First-principles data

Ga₂AgCu₂Sc (space group P3̄m1) | r²SCAN | E_hull: 71 meV per atom | cohesive energy: 3.67 eV atom⁻¹ | total density of states (TDOS) at EF: 0.45 per eV per atom | γ_bare: 6.36 mJ/(mol K²) | density: 7.49 g/cm^3
Föppl-structure lithium peroxide (Li2O2), element: Li | harmonic phonons in HSE06 (as a correction to r2SCAN's) | HSE06 ratio of the top to the bottom of the first phonon gap (1 if gapless): 1.27 | ZPE (HSE06): 74.7 meV per atom | vibrational entropy at 298 K (HSE06): 60.8 J/(mol K) | heat capacity at 298 K in the harmonic approximation (HSE06): 73.2 J/(mol K) | average vibrational frequency of Li (HSE06): 402 cm-1 | Li mean force constant ⟨F⟩ from HSE06: 74 N/m [observed: standard entropy 13.5 cal/(mol K) (298 K), heat capacity 70.6 J/(mol K) (298 K)]
Zn₃Rh₂Ni (space group P3̄m1) | r²SCAN | E_hull: 0.0 meV per atom | cohesive energy: 3.72 eV atom⁻¹ | total density of states (TDOS) at EF: 0.40 per eV per atom | γ_bare: 5.70 mJ/(mol K²) | density: 9.98 g/cm^3
PtSn with Pb on 5 of 10 Sn sites | r²SCAN | ΔV/V on formation from the elements: -4.59 % | enthalpy of formation: -0.489 eV/atom | formation energy relative to competing phases: -0.0020 eV/atom
V₂PtS₆ (space group C2/m), -2% [010] uniaxial strain | PBEsol+DMFT | electronic specific heat coefficient: 4.059 mJ/(mol K²)
Cu₂Co₁₅La₂ (space group R3̄m) | r²SCAN | E_hull: 55 meV per atom | cohesive energy: 4.54 eV atom⁻¹ | total density of states (TDOS) at EF: 0.73 per eV per atom | γ_bare: 32.7 mJ/(mol K²) | density: 8.41 g/cm^3
TiHf₄C₅ (space group R3̄m) | PBEsol+DMFT at 600 K with a fixed double counting | spectral weight on magnetic ions normalised to the total at the poorer edge of the DMFT energy gap, assigned 0 if there is no gap or a broad band sets it: 0.00 % | electronic heat capacity coefficient by DMFT: 3.38 mJ/(mol K²)
elemental silver (Ag) (space group P6₃/mmc) | a learned potential, harmonic, on a structure that the potential relaxed and DFT didn't | upper-to-lower edge frequency ratio of the lowest phonon band gap (machine-learning potential, 1 if no gap): 1 | zero-point vibrational energy (ZPVE) from a machine-learning interatomic potential: 21.3 meV per atom | vibrational contribution to the entropy at T = 298 K (ML potential): 41.4 J/(mol K) [observed: Ag (native silver, Fm-3m): standard entropy 42.55 J/(mol K) (298 K)]
Y3Au7Ge4 (space group C2/m) | r²SCAN | E_hull: 33 meV per atom | cohesive energy: 4.30 eV atom⁻¹ | total density of states (TDOS) at EF: 0.25 per eV per atom | γ_bare: 8.3 mJ/(mol K²) | density: 11.76 g/cm^3 | DFT+SOC formation energy: -0.617 eV atom⁻¹
Sn₄GaNi₃Y₂ (space group P4̄m2) | r²SCAN | E_hull: 106 meV per atom | cohesive energy: 4.26 eV atom⁻¹ | total density of states (TDOS) at EF: 0.36 per eV per atom | γ_bare: 8.5 mJ/(mol K²) | density: 7.57 g/cm^3 | DFT+SOC formation energy: -0.454 eV atom⁻¹
Rh₂ScSi (space group Cmcm) | r²SCAN | E_hull: 43 meV per atom | cohesive energy: 5.92 eV atom⁻¹ | total density of states (TDOS) at EF: 0.43 per eV per atom | γ_bare: 4.08 mJ/(mol K²) | density: 7.77 g/cm^3
Sc₆PSe₅ (space group C2/m) | r²SCAN | E_hull: 0.0 meV per atom | cohesive energy: 5.20 eV atom⁻¹ | total density of states (TDOS) at EF: 0.48 per eV per atom | γ_bare: 13.4 mJ/(mol K²) | density: 4.75 g/cm^3
Sr4Mg3Ag (space group P4/mmm) | r²SCAN | E_hull: 57 meV per atom | cohesive energy: 1.98 eV atom⁻¹ | total density of states (TDOS) at EF: 0.79 per eV per atom | γ_bare: 14.96 mJ/(mol K²) | density: 3.16 g/cm^3
ZrSiAs₂ (space group Pm) | r²SCAN | E_hull: 14 meV per atom | cohesive energy: 4.74 eV atom⁻¹ | total density of states (TDOS) at EF: 0.014 per eV per atom | γ_bare: 0.12 mJ/(mol K²) | density: 5.98 g/cm^3
Zn₂₃Zr₆Mg (space group Fm3̄m) | r²SCAN | E_hull: 0.0 meV per atom | cohesive energy: 2.61 eV atom⁻¹ | total density of states (TDOS) at EF: 0.25 per eV per atom | γ_bare: 18.0 mJ/(mol K²) | density: 7.28 g/cm^3
beta-MoSi2 (space group P6222) | r²SCAN | equilibrium volume at 300 K: 13.42 Å³ per atom | density at 300 K: 6.28 g/cm^3 | B_static: 221 GPa | bulk modulus at 0 K: 217 GPa | bulk modulus at 300 K: 214 GPa | isobaric heat capacity at 300 K: 64.2 J/(mol K) [observed: density 6.32 g/cm³ (β, CrSi2 type); MoSi2 (I4/mmm): bulk modulus 210 GPa, heat capacity 63.9 J/(mol K) (298 K); MoSi2 (I4/mmm): volume 13.42 Å³/atom (diffraction)]
CoMnC₂ (space group Amm2), P = 6 GPa | PBEsol+DMFT | electronic specific heat coefficient: 6.480 mJ/(mol K²)
Ru₁₂La₁₁C₁₈ (space group I4̄3m) | r²SCAN | E_hull: 0.0 meV per atom | cohesive energy: 6.56 eV atom⁻¹ | total density of states (TDOS) at EF: 0.46 per eV per atom | γ_bare: 44.7 mJ/(mol K²) | density: 7.43 g/cm^3
Ba2Ca3Pd2 (space group C2/m) | r²SCAN | E_hull: 48 meV per atom | cohesive energy: 3.05 eV atom⁻¹ | total density of states (TDOS) at EF: 0.54 per eV per atom | γ_bare: 8.89 mJ/(mol K²) | density: 4.09 g/cm^3
VMgO₃ (space group Cmcm) | harmonic phonons (r2SCAN+U, with PBEsol+U's Born charges) | ω_upper/ω_lower of the lowest-lying phonon gap (r2SCAN+U, 1 if none): 1.32 | E_ZPE (r²SCAN+U): 77.2 meV per atom | lattice vibrational entropy at 298 K from r²SCAN+U harmonic phonons: 82.5 J/(mol K) | phonon heat capacity at 298 K in the harmonic approximation (r2SCAN+U): 89.0 J/(mol K)
Nd2O2S (space group P-3m1) | r²SCAN | molar heat capacity at constant volume at 50 K: 21.0 J/(mol K) | molar heat capacity at constant volume at 100 K: 54.5 J/(mol K) | molar heat capacity at constant volume at 200 K: 92.5 J/(mol K) | molar heat capacity at constant volume at 298 K: 107.5 J/(mol K) | molar heat capacity at constant volume at 600 K: 120.0 J/(mol K) | molar heat capacity at constant volume at 1000 K: 123.0 J/(mol K)
Na5TaO5 (space group C2/c) | r²SCAN | vibrational entropy at 50 K: 15 J/(mol K) | vibrational entropy at 100 K: 62 J/(mol K) | vibrational entropy at 200 K: 165 J/(mol K) | vibrational entropy at 298 K: 248 J/(mol K) | vibrational entropy at 600 K: 420 J/(mol K) | vibrational entropy at 1000 K: 556 J/(mol K)
MnFe3Co2Ni2 (space group Amm2), at 5 GPa | PBEsol+DMFT | electronic specific heat coefficient: 131.28 mJ/(mol K²)
Ba₅SiI₄ (space group I4/m) | r2SCAN, harmonic | edge wavenumber ratio ν_high/ν_low for the first gap in the r2SCAN lattice vibration spectrum (1 in the absence of a gap): 1.23 | r2SCAN ZPE: 15.4 meV per atom | r2SCAN vibrational entropy at 298 K: 511 J/(mol K)
Fr₈I₃Br₄ (space group C2/m) | r2SCAN+rVV10 | E_hull: 78 meV per atom | total density of states (TDOS) at EF: 0.09 per eV per atom | γ_bare: 3.1 mJ/(mol K²) | density: 4.70 g/cm^3 | DFT+SOC formation energy: -1.678 eV atom⁻¹
Mn₄WHf (space group F4̄3m), +1.5% [111] uniaxial strain | PBEsol+DMFT | electronic specific heat coefficient: 37.164 mJ/(mol K²)
NbHf₂Se₃Te₃ (space group P3m1) | PBEsol+DMFT | electronic specific heat coefficient: 12.105 mJ/(mol K²)
Tm₅Sb₃ (space group Pnma) | r2SCAN+rVV10 (remark: 4f levels left out) | E_hull: 0.0 meV per atom | total density of states (TDOS) at EF: 0.62 per eV per atom | γ_bare: 11.68 mJ/(mol K²) | density: 9.57 g/cm^3 | DFT+SOC formation energy: -1.045 eV atom⁻¹
Sc3Pt4In (space group R-3m) | r²SCAN | E_hull: 0.0 meV per atom | cohesive energy: 5.83 eV atom⁻¹ | total density of states (TDOS) at EF: 0.49 per eV per atom | γ_bare: 9.20 mJ/(mol K²) | density: 12.09 g/cm^3 | DFT+SOC formation energy: -1.140 eV atom⁻¹
non-crystalline Al₀.₆₆La₀.₂₂Y₀.₁₂O₁.₅ | r2SCAN+rVV10 (remark: a learned potential made the glass) | vibrational contribution to the entropy at 300 K: 2.10 k_B per atom | zero-point vibrational energy: 78.3 meV per atom
Sc4Pd2AgIn (space group R-3m), -1% biaxial strain in the (11-20) plane | PBEsol+DMFT | electronic specific heat coefficient: 12.264 mJ/(mol K²)
InPd₃La₂Ge₄ (space group P4̄m2) | r²SCAN | E_hull: 20 meV per atom | cohesive energy: 4.62 eV atom⁻¹ | total density of states (TDOS) at EF: 0.34 per eV per atom | γ_bare: 8.1 mJ/(mol K²) | density: 8.18 g/cm^3